Computed values

1. Pt5Ni7 (space group C2/m), (001) surface, 11.0 Å film: PBEsol+DMFT largest local d moment surviving at long times in the paramagnet 0.820 μB, highest instantaneous on-site magnetic moment of the d electrons 1.060 μB
2. PtIn2GeO6 (space group R3, rhombohedral), ε_[0001] = +3.6%, uniaxial: MACE-MPA-0 (machine-learned potential) σ_uniaxial (tensile > 0) 4.066 GPa
3. VPdAu (space group Imm2), double counting: fixed, bands: r2scan, kelvin: 600: r2SCAN+DMFT at 600 K with a fixed double counting, paramagnetic DMFT gap in the paramagnetic phase 0.0 eV, maximum persistent local moment μ_loc (one Cartesian component, paramagnetic DMFT) 1.06 μB, largest DMFT instantaneous local moment m_inst along the spin quantisation axis 2.24 μB
4. Ca2SnO4 (space group Pbam): r2SCANh volume 12.9 Å3/atom; vs experiment: volume 13.02 Å³/atom (diffraction)
5. LaAuZn2 (space group Cmcm, orthorhombic): r²SCAN 5d-projected electron count per La site in the occupied bands 2.8, occupied La 5d band center relative to the Fermi level -2.38 eV, 4f-projected electron count per La site in the occupied bands 0.2, occupied La 4f band center relative to the Fermi level -1.78 eV, 5d-projected electron count per Au site in the occupied bands 9.6, occupied Au 5d band center relative to the Fermi level -4.96 eV
6. Cd4Te3I2 (space group I-4m2, tetragonal): rev-vdW-DF2 heat of formation -0.44 eV/atom
7. SrCu(SeO3)2 (space group C2/c, monoclinic): r²SCAN (remark: without LO-TO splitting) highest optical phonon frequency at Γ 858 1/cm
8. MoWF10 (space group P-1): rVV10 K_0 19 GPa
9. Mg2VO3 (space group P-3m1, trigonal): Boltzmann equation in the hybrid HSE06 fractional contribution of the wave-like channel to κ_ph at T = 300 K (BTE, HSE06 force constants) 0.82 %, average fractional linewidth Γ/ω at T = 300 K from the HSE06 phonon BTE 0.64 %
10. OsAlO4 (space group P21/c): HSE06 net magnetization 0.17 μB/atom
11. manganese perrhenate (space group C2/m, monoclinic): r2SCAN+U+rVV10 max. phonon frequency 1018 1/cm, highest zone-centre LO frequency 1018 1/cm, average phonon frequency 389 1/cm, Debye temp. (from avg. phonon frequency) 747 K, width of the largest phonon bandgap 490 1/cm, zero-point vibrational energy (ZPVE) 72.4 meV per atom
12. cubic trihafnium tetranitride (space group I-43d, cubic): r2SCAN + SOC E_g (r2SCAN+SOC) 1.25 eV; vs experiment: band gap 1.8 eV (cubic Th3P4 type, nearly direct; spectroscopy combined with theory, soft X-ray spectroscopy)
13. Ni2SnTe2, sheet, two layers, turned 180°, Te over Te: LDA work function 5.08 eV
14. silver aluminum diselenide (space group Pna2_1, orthorhombic): HSE06 electron effective mass m* 0.17 m0
15. C14H14CuIN2O2 (space group Pc): r2SCAN+rVV10 energy offset between the first and second valence bands 0.00 eV
16. KScO2 (space group R-3m, rhombohedral), (10-14)-oriented surface: r²SCAN surface energy γ 0.62 J/m²
17. HfZrCoRh (space group F-43m, cubic): r²SCAN 5d-projected electron count per Hf site in the occupied bands 3.0, occupied Hf 5d band center relative to the Fermi level -2.82 eV, 4d-projected electron count per Zr site in the occupied bands 3.1, occupied Zr 4d band center relative to the Fermi level -2.77 eV, 3d-projected electron count per Co site in the occupied bands 7.7, occupied Co 3d band center relative to the Fermi level -2.61 eV
18. Mg6IrBi2 (space group P-62m): r²SCAN nearest-neighbour bond length d(Mg–Ir) 2.70 angstrom, nearest-neighbour bond length d(Mg–Bi) 3.00 angstrom
19. MgAl2Te4 (space group P-42m, tetragonal): r2SCAN+rVV10 shifted to the HSE06 gap refractive index at 589 nm (E ⊥ c) 2.78, refractive index along the c axis at 589 nm 2.76
20. FrMnAs (space group P4/nmm, tetragonal): r2SCAN+rVV10 net magnetization 0.00 μB/atom
21. Mg4ZnSe5 (space group R3m), at 300 K: r2SCAN+rVV10 phonon frequency below which 50% of the heat is carried for a grain size of 100 nm 67 1/cm, phonon frequency below which 90% of the heat is carried for a grain size of 100 nm 118 1/cm
22. SrMnGe (space group P4/nmm): r2SCAN+rVV10 maximum spin moment within an atomic sphere 4.00 μB; vs experiment: ordered moment 3.29 μB (powder, for Mn, neutron diffraction)
23. Sc2Ni3Ru (space group R-3m, rhombohedral): r²SCAN mean atoms-in-molecules (AIM) charge on Sc 1.51 e, mean atoms-in-molecules (AIM) charge on Ni -0.62 e, mean atoms-in-molecules (AIM) charge on Ru -1.16 e
24. WSTe (space group R3m, rhombohedral), (0001) in-plane biaxial strain of -1.5%: DD-RSH-CAM calculated E_g^dir 1.925 eV
25. AuCr4Se8 (space group F-43m, cubic): r²SCAN plasma energy ħω_p 2.23 eV, √⟨v_F²⟩ 2.91 ×10⁵ m/s, bulk resistivity × electron mean free path 35.7 ×10⁻¹⁶ Ω m², transport spin polarization -40 %
26. AuGaSe2 (space group I-42m, tetragonal): r2SCAN+rVV10 shifted to the HSE06 gap calculated excess of the optical onset over the energy gap 0.54 eV, direct absorption edge (α = 10 μm⁻¹) 3.00 eV, absorption coefficient at 589 nm from direct transitions 0.00 per μm, η_max of an ideal 0.5 μm thick solar cell (direct transitions only) 10.4 %
27. TiTaPt6 (space group P4/mmm, tetragonal): r2SCAN + SOC m_L(Ti) with spins along the c direction 0.021 μB, m_L(Ta) with spins along the c direction -0.035 μB, Ti orbital magnetic moment (spin quantization axis along a) 0.024 μB, Ta orbital magnetic moment (spin quantization axis along a) -0.038 μB
28. titanium(IV) telluride (space group R-3m, rhombohedral): r2SCAN+rVV10 calculated E_g 0.00 eV; vs experiment: TiTe2 (P-3m1): band gap 0 eV (metallic, no gap)
29. cesium dodecachloro-closo-dodecaborate (space group R-3, rhombohedral): r²SCAN heat of formation -1.09 eV/atom
30. crystalline Re3Cr deposited on Al2O3, with 7 interfacial O atoms per nm²: r2SCAN with HSE06 band edges (remark: a learned potential made the glass; doubtful) p-type barrier height 3.254 eV
31. InGa3NAs3 (space group Pm, monoclinic), (010) in-plane biaxial strain of +2%: r²SCAN frequency of the lowest Γ-point optical mode (negative values denote imaginary frequencies) 61.07 1/cm
32. MoTeO6 (space group R-3), Mo on Te's site, in equilibrium with the phases into which the crystal would decompose: r2SCAN with HSE06 band edges defect formation energy at the valence band maximum (q = +3) -3.80 eV